MgCuSi$_2$As$_4$ (I$\bar{4}$); r²SCAN; incompressibility 72 GPa
Pd3PtAu6 (P21/m); r²SCAN; atomic volume 16.4 Å³ per atom
Au$_6$In$_2$Si (R$\bar{3}$m); r²SCAN; DOS at E$_F$ with SOC 0.31 per eV per atom
Fr3H2I (P-3m1); r²SCAN+rVV10; formation energy relative to the convex hull 44 meV/atom; volumetric mass density 5.41 g/cm3; formation energy per atom including spin-orbit coupling -0.688 eV/atom
BaCa$_2$Ti$_2$O$_7$ (I4/mmm); r²SCAN; atomic volume 12.6 Å³ per atom
Na$_2$TiN$_2$ (P$\bar{3}$m1); r²SCAN; ΔE$_f$ -0.74 eV/atom
Ba$_2$SOCl$_2$ (C2), using the Ca$_2$SOCl$_2$ cell parameters; HSE06+D3 (remark: doubtful: two programs disagree under rev-vdW-DF2); average distance from the Ba site to its first coordination shell 2.479 Å
C$_{13}$H$_{14}$N$_4$O$_5$ (P$\bar{1}$); HSE06; calculated electronic band gap 2.95 eV
gamma''-NbNi3 (I4/mmm), -1% uniaxial strain along [001]; PBEsol (remark: without LO-TO splitting); highest-frequency Γ mode without LO–TO splitting 248 cm⁻¹
Hf$_2$IrIn (P4/mmm); r²SCAN; L* 76; a* coordinate in CIELAB color space -1; colour coordinate b* 1; CIE 1976 a,b chroma 2
CaYZn4 (Immm); r²SCAN; average Bader charge of Ca 1.37 e; average Bader charge of Y 1.62 e; average Bader charge of Zn -0.75 e
sodalite-type Mg$_4$P$_6$N$_{12}$S, Li incorporated on the Mg sublattice (Li$_{\mathrm{Mg}}$), at the chemical potential limit most favorable to the defect; r²SCAN with HSE06 band edges (remark: further charges may be stable); defect formation energy with E$_F$ halfway between the VBM and CBM 0.20 eV
LaFe$_4$Sb$_{12}$ (Im$\bar{3}$); r²SCAN (remark: metallic, and in good metals electrons carry most of the heat); Pugh's ratio B/G 1.15; longitudinal sound velocity 4.46 km s⁻¹; speed of sound (transverse waves) 2.83 km s⁻¹; mean acoustic wave velocity 3.11 km s⁻¹; Debye temp. 327 K; κ$_L$,min 0.70 W/m-K; vs expt.: longitudinal speed of sound = 4.6 km/s (skutterudite, 298 K, 99% dense), transverse speed of sound = 2.71 km/s (skutterudite, 298 K, 99% dense), Debye temperature = 314 K (polycrystal, calorimetric, relaxation calorimetry)
EuGd(PO$_4$)$_2$ (I$\bar{4}$m2); r²SCAN; ΔE$_f$ -3.11 eV/atom
ScRhSi (001) surface (Pnma), outermost layer Sc, subsurface Si; r²SCAN; E$_{vac}$ − E$_F$ 2.95 eV
Ge$_2$AlTaO$_6$ (R$\bar{3}$), R$\bar{3}$ configuration, 100% heteroatomic pairs; rev-vdW-DF2; atomic volume 14.2 Å³ per atom
K$_3$Zn(NO$_3$)Cl$_4$ (Pnma); r²SCAN; ΔE$_f$ -1.57 eV/atom
LaAl4 (I4/mmm), (101) surface, ending in half a plane of La over Al; r²SCAN; outward displacement of the outermost La atoms relative to the slab centre -0.40 Å
Y$_2$ZnO$_4$ (C2/m), Zn on the Y site (Zn$_{\mathrm{Y}}$), 4i, frac. coords. 0.11 0 0.45, growth conditions minimizing the defect's E$_{form}$; r²SCAN with HSE06 band edges; defect formation energy at the valence band maximum (q = 0) 1.96 eV; defect formation energy at the valence band maximum (q = -1) 3.09 eV
Li$_2$CrVO$_4$ (C2/m); r²SCAN+U; μ$_{0M}$ 0.16 T
Mg$_2$TeS (P3m1), Mn incorporated on the Mg sublattice (Mn$_{\mathrm{Mg}}$), 1b site (1/3, 2/3, 0.44); r²SCAN+rVV10 with HSE06 band edges; ZPL position for electron capture by a center of charge +1 2.19 eV; structural relaxation energy after a defect of charge +1 captures an electron 0.24 eV; mean energy of the phonons coupled to electron capture by a center of charge +1 31 meV; photoluminescence peak energy for radiative recombination of a conduction-band electron with the defect in charge state +1 1.95 eV
InGa3As4 (P-43m), (210) surface, ending in In (out of InGa) over As, half a plane of Ga and As and, on the other side, ending in half a plane of Ga over As, Ga (out of InGa) and As; r²SCAN+rVV10; average surface energy 0.95 J/m2; isotropic part of the mean tensile surface stress 0.5 N/m
Sr$_3$Hf$_2$TiO$_9$ (P$\bar{3}$m1); r²SCAN; elastic shear modulus 102 GPa; E 256 GPa; Poisson ratio 0.26; volumetric mass density 6.78 g/cm3; B 179 GPa; universal anisotropy index (5G_V/G$_R$ + K$_V$/K$_R$ − 6) 0.08
CoNi$_3$Si$_8$ (Pm$\bar{3}$m), dilute As impurity; r²SCAN (remark: it replaces Si); solution energy at the solubility limit 1.08 eV; volume difference relative to the pure host 6.4 Å³ per solute atom
Nb$_2$RuIr (P4/mmm); r²SCAN; elastic shear modulus 68.2 GPa; E 188 GPa; Poisson ratio 0.38; volumetric mass density 12.6 g/cm3; B 257 GPa; universal anisotropy index (5G_V/G$_R$ + K$_V$/K$_R$ − 6) 0.49
ZnGa$_4$As$_4$S (R3m), Ge incorporated on the As sublattice (Ge$_{\mathrm{As}}$) (site 3 of 4), 1 of 16 replaced; r²SCAN; lattice parameter along the a axis 3.969 Å; lattice constant c 48.80 Å; average bond length at the dopant site (4 nearest neighbors) 2.398 Å; per-atom volume change ΔV/V$_0$ -0.040 %
amorphous 69.3TiO$_2$·23.5Ta$_2$O$_5$·7.2Al$_2$O$_3$; r²SCAN with HSE06's shift (remark: a learned potential made the glass); calculated Tauc band gap 4.302 eV; RI at 633 nm 2.168
monoclinic HfO$_2$, S incorporated on the O sublattice paired with Mg incorporated on the Hf sublattice (S$_{\mathrm{O}}$–Mg$_{\mathrm{Hf}}$); PBE0 (remark: Mg_Hf–S_O(+4) may not be converged); binding energy E$_b$ (energy cost of separating the pair) for (Mg$_{\mathrm{Hf}}$–S$_{\mathrm{O}}$)$^{••••}$ formed from Mg$_{\mathrm{Hf}}^{×}$ + S$_{\mathrm{O}}^{••••}$ 4.26 eV
ZnGa$_2$SiO$_6$ (P$\bar{6}$m2); r²SCAN+D3(BJ); volumetric mass density 5.287 g/cm3; average nearest-neighbor distance 1.811 Å; lattice parameter along the a axis 3.125 Å; lattice constant c 12.21 Å; ⟨d⟩ from the Si site to its 5 NNs 1.751 Å
Pt$_4$Si (P4/nmm); r²SCAN; intrinsic resistivity at 300 K 12.0 uOhm cm
BaIn$_2$Ga$_2$ (I4/mmm); r²SCAN; position of the reflectivity dip 520 nm; R$_{min}$ at the reflectivity dip 57 %
SrNiPdAs$_2$ (P4/nmm); r²SCAN; atomic volume 18.8 Å³ per atom